AgTeF6 (space group Fm-3m, No. 225) by r2SCAN -> molar heat capacity at constant volume at 50 K 68.8 J/(mol K), molar heat capacity at constant volume at 100 K 120.8 J/(mol K), molar heat capacity at constant volume at 200 K 164.0 J/(mol K), molar heat capacity at constant volume at 298 K 180.8 J/(mol K), molar heat capacity at constant volume at 600 K 194.4 J/(mol K), molar heat capacity at constant volume at 1000 K 197.6 J/(mol K)
Ca5MnP4 (space group Cm, No. 8) by r2SCAN -> molar heat capacity at constant volume at 50 K 56 J/(mol K), molar heat capacity at constant volume at 100 K 141 J/(mol K), molar heat capacity at constant volume at 200 K 211 J/(mol K), molar heat capacity at constant volume at 298 K 230 J/(mol K), molar heat capacity at constant volume at 600 K 244 J/(mol K), molar heat capacity at constant volume at 1000 K 248 J/(mol K)
VCoGe2 (space group P4/nmm), -1% biaxial strain in the (001) plane by PBEsol+DMFT -> γ_el 9.776 mJ/(mol K²)
TaCoB4 (space group P6/mmm, No. 191) by r2SCAN -> distance to the convex hull 135 meV per atom, cohesive energy per atom 6.60 eV/atom, D(E_F) 0.17 per eV per atom, Sommerfeld parameter γ from the bare DOS at E_F 2.40 mJ/(mol K²), ρ 9.68 g/cc, spin-orbit-corrected formation energy per atom -0.360 eV/atom
a-Se55Ge25Sb20 by r²SCAN+rVV10 (remark: a learned potential made the glass) -> vibrational entropy at room temperature 5.08 k_B per atom, ZPE 24.9 meV per atom
PdAuSn4 (space group P21/c, No. 14) by r2SCAN -> distance to the convex hull 66 meV per atom, cohesive energy per atom 3.58 eV/atom, D(E_F) 0.40 per eV per atom, Sommerfeld parameter γ from the bare DOS at E_F 5.64 mJ/(mol K²), ρ 9.09 g/cc, spin-orbit-corrected formation energy per atom -0.157 eV/atom
tetraindium triselenide (In4Se3) (space group Pnnm, No. 58) by r²SCAN+rVV10 -> molar heat capacity at constant volume at 50 K 89.6 J/(mol K), molar heat capacity at constant volume at 100 K 139.3 J/(mol K), molar heat capacity at constant volume at 200 K 163.8 J/(mol K), molar heat capacity at constant volume at 298 K 169.4 J/(mol K), molar heat capacity at constant volume at 600 K 173.6 J/(mol K), molar heat capacity at constant volume at 1000 K 174.3 J/(mol K); vs observed: heat capacity = 178.2 J/(mol K) (polycrystal, 323 K, differential scanning calorimetry)
SrBiO2Cl (space group Cmcm, No. 63) by r2SCAN -> phonon entropy at 50 K 20.0 J/(mol K), phonon entropy at 100 K 56.0 J/(mol K), phonon entropy at 200 K 112.5 J/(mol K), phonon entropy at 298 K 153.5 J/(mol K), phonon entropy at 600 K 234.0 J/(mol K), phonon entropy at 1000 K 296.5 J/(mol K)
Ga2S2Te (space group I41md, No. 109) by PET-OMAD-S (machine-learned potential) -> isotropically averaged linear thermal expansion coefficient (TEC) at room temperature 16.24 10⁻⁶/K, average Grüneisen parameter at room temperature 0.907, molar heat capacity at constant pressure and 300 K 115.75 J/(mol K), standard entropy at 298.15 K 169.70 J/(mol K)
cerium diantimonide (CeSb2) (space group Cmce, No. 64) by r²SCAN+rVV10 -> distance to the convex hull 0.0 meV per atom, cohesive energy per atom 4.26 eV/atom, D(E_F) 0.57 per eV per atom, Sommerfeld parameter γ from the bare DOS at E_F 3.99 mJ/(mol K²), ρ 7.25 g/cc, spin-orbit-corrected formation energy per atom -0.954 eV/atom; vs observed: Sommerfeld coefficient = 50.1 mJ/(mol K²) (roughly)
zirconium dodecaboride (ZrB12) (space group Fm-3m, No. 225) by r2SCAN -> distance to the convex hull 17 meV per atom, cohesive energy per atom 6.38 eV/atom, D(E_F) 0.10 per eV per atom, Sommerfeld parameter γ from the bare DOS at E_F 2.9 mJ/(mol K²), ρ 3.63 g/cc; vs observed: Sommerfeld coefficient = 4.4 mJ/(mol K²) (at low temperatures, from the heat capacity, on a single crystal), density = 3.63 g/cm³ (D2f (UB12 type), X-ray density)
SrNiZn (space group P-6m2, No. 187) by r2SCAN -> distance to the convex hull 76 meV per atom, cohesive energy per atom 2.76 eV/atom, D(E_F) 0.48 per eV per atom, Sommerfeld parameter γ from the bare DOS at E_F 3.39 mJ/(mol K²), ρ 5.27 g/cc